Task: estimate the r2SCAN+rVV10 result for LiAsSe₂ (Cc).
Answer: bulk elastic modulus 25 GPa

Q: What does r2SCAN+U+rVV10 give for MnAu₂Cl₈ (C2/c)?
A: The size of the spin moment per manganese atom with spin-orbit interaction included is 4.49 Bohr magnetons.

Task: estimate the r2SCAN+rVV10 with HSE06 band edges result for CaTiO₃(100) (orthorhombic perovskite structure) with a Cu(111) overlayer.
Answer: n-type Schottky barrier height 0.24 eV

Q: What does HSE06 give for a (001) slab of Co₂Ni (I4₁/amd) (15.5 Å film)?
A: The calculated E_g is 0.00 eV.

Task: estimate the r2SCAN+rVV10 and PBEsol+U result for Zn4MnTe5 (I-4).
Answer: vibrational frequency with the highest IR intensity 176 1/cm, intensity of the strongest infrared line 402 km/mol, ΣI_IR 1329 km/mol and highest LO frequency of the IR-active modes 210 1/cm

Q: What does rigid-ion Morse (force field) give for MgZnGe₂O₆ (R3)?
A: The Debye temperature derived from elastic moduli is 621.4 K.

Task: estimate the PBEsol result for Pb2ZnSnSe4 (P2/m) (remark: without LO-TO splitting).
Answer: highest phonon wavenumber at q = 0 (without LO–TO splitting) 157 1/cm

Task: estimate the r2SCAN result for KNb(PO₄)₂ (C2/c).
Answer: convex hull distance ΔE_hull 41 meV per atom, atomisation energy per atom 5.62 eV atom⁻¹ and density 3.13 g/cm³

Task: estimate the r2SCAN result for Nb₅Si₂P (I4/mcm).
Answer: nearest-neighbour Si–Si distance 2.39 angstrom, nearest-neighbour Nb–Si distance 2.57 angstrom and nearest-neighbour Nb–P distance 2.71 angstrom

Q: What does r2SCAN with HSE06 band edges give for the C_O defect in Li₃SbO₄ (P2/c) (site 4g at 0.28 0.4 0.51) (remark: further charges may be stable)?
A: The (-1/0) defect level above the top of the valence band is 3.05 eV, the (-1/0) defect level below the bottom of the conduction band is 2.09 eV, the (-2/-1) defect level above the top of the valence band is 4.25 eV and the (-2/-1) defect level below the bottom of the conduction band is 0.89 eV.

Task: estimate the r2SCAN result for NbNiAu (P-6m2).
Answer: average interband contribution to Im(ε) in the 800–2500 nm range 25

In the lab, MgWO4 (P2/c) shows a volume of 11.00 Å³/atom (diffraction).
Q: What does r2SCAN give for monoclinic MgWO₄?
A: The V/N is 10.9 Å3/atom.

Task: estimate the r2SCAN+rVV10 result for the neutral Ti_Co defect in Ti₁₃Co₂ (P1̄) (30-atom cell).
Answer: near-Fermi-level density of states (DOS, window half-width ≈ 0.4 eV) 1.119 states/eV per atom

Task: estimate the r2SCAN result for the (201) surface of Y4Co2InGe4 (C2/m) (ending in Y over Ge).
Answer: surface energy 1.22 J/m^2

Q: What does r2SCAN give for Sc₄Pd₃Al (P4/mmm)?
A: The Sc 3d partial density of states at the Fermi level per eV per Sc atom is 0.71, the Pd 4d partial density of states at the Fermi level per eV per Pd atom is 0.21 and the Al 3p partial density of states at the Fermi level per eV per Al atom is 0.29.

Task: estimate the r2SCAN result for YbRuRhGe₂ (I4̄m2).
Answer: L* (CIELAB colour) 74, a* 2, b* 3 and C* (CIELAB color) 3

Task: estimate the WC result for Rb₂VF₄ (I4/mmm) (-0.5% biaxial strain in the (001) plane).
Answer: magnetization M 0.00 μ_B/atom

Task: estimate the HSE06 with spin–orbit coupling result for holes in Ag2CdGeS4 (Pmn21).
Answer: S (300 K, doping 1e+18 cm⁻³) 505 μV/K, S (300 K, doping 1e+19 cm⁻³) 311 μV/K, S (300 K, doping 1e+20 cm⁻³) 148 μV/K and S (300 K, doping 1e+21 cm⁻³) 62 μV/K

As measured, PbWO4 (I41/a) has a = 5.463, c = 12.055 Å (stolzite).
Q: What does HSEsol give for stolzite (PbWO₄)?
A: The length of lattice vector a is 5.441 angstrom and the lattice parameter c is 11.881 angstrom.

Task: estimate the r2SCAN result for Sr₂SnO₄ (P4₂/ncm) (at 300 K).
Answer: cubic-to-harmonic force ratio in percent at classical thermal displacements 15, percentage contribution of four-phonon processes to the scattering of heat-carrying phonons 13 and percent of lattice heat conduction due to interband phonon tunneling 23

Task: estimate the r2SCAN with HSE06 band edges result for the V_Ru defect in FeSi-type RuSi (in the growth that favours it most).
Answer: E_form (E_F at midgap) 0.70 eV

Task: estimate the r2SCAN result for CdPd₃O₄ (Pm3̄n).
Answer: L* (CIELAB colour) 67, a* 5, b* 1 and C* (CIELAB color) 5

Task: estimate the r2SCAN result for a (201̄) slab of KGdPdO₃ (C2/m) (outermost layer O, subsurface K).
Answer: surface energy 0.98 J/m^2

Q: What does r2SCAN give for Y₂ScCu (Imm2)?
A: The heat of formation is -0.06 eV atom⁻¹.

In the lab, Ni3(BO3)2 (Pnnm) shows a Néel temperature of 49 K (orthorhombic) and a Curie-Weiss temperature of -5 K (kotoite, polycrystal, magnetic susceptibility).
Task: estimate the r2SCAN+U result for Ni₃(BO₃)₂ kotoite.
Answer: antiferromagnetic-to-paramagnetic transition temperature 25 K, magnetic transition temperature from mean-field theory (MFT) 39 K, θ_CW 2.5 K, total magnon bandwidth W_mag 17 meV, speed of the fastest magnons 2.8 km s⁻¹ and lowest magnon velocity 2.3 km s⁻¹

Q: What does r2SCAN give for CaPd₄Al₃ (R3̄m)?
A: The L* (CIELAB colour) is 85, the a* is -2, the b* is 14 and the C* (CIELAB color) is 14.

Q: What does r2SCAN give for 6-MnP₄?
A: The CB effective mass m_e* at 5° from the a* direction is 1.5 m0, the effective electron mass at 16° to the [111̄] direction is 3.5 m0 and the effective electron mass at 27° to the [111] direction is 5.1 m0.

Task: estimate the PBEsol result for SrTaNO₂ (I4cm).
Answer: effective mass of electrons 0.51 m0

Q: What does r2SCAN shifted to the HSE06 gap give for LiZnRhF6 (P42nm)?
A: The ordinary refractive index at 589 nm is 1.63 and the n (E ∥ c, λ = 589 nm) is 1.68.

Q: What does r2SCANh give for NaN₃ (R3̄m)?
A: The magnetization M is 0.00 μ_B/atom.

Task: estimate the r2SCAN+U result for Tl₂PuTa₃O₁₂ (R3̄m).
Answer: per-atom electron population of the occupied Tl(6s) states 1.9, centroid of the occupied Tl 6s PDOS (E_VBM = 0) -3.12 eV, per-atom electron population of the occupied Tl(6p) states 0.3, centroid of the occupied Tl 6p PDOS (E_VBM = 0) -2.64 eV, per-atom electron population of the occupied Pu(6d) states 1.6 and centroid of the occupied Pu 6d PDOS (E_VBM = 0) -3.75 eV

Measurements on Ni2FeGa (orthorhombic martensite) find a saturation moment per atom of 0.792 μB (5 K).
Q: What does r2SCAN with spin–orbit coupling give for L10 Ni₂FeGa (I4/mmm)?
A: The magnetization due to electron spin is 1.05 T.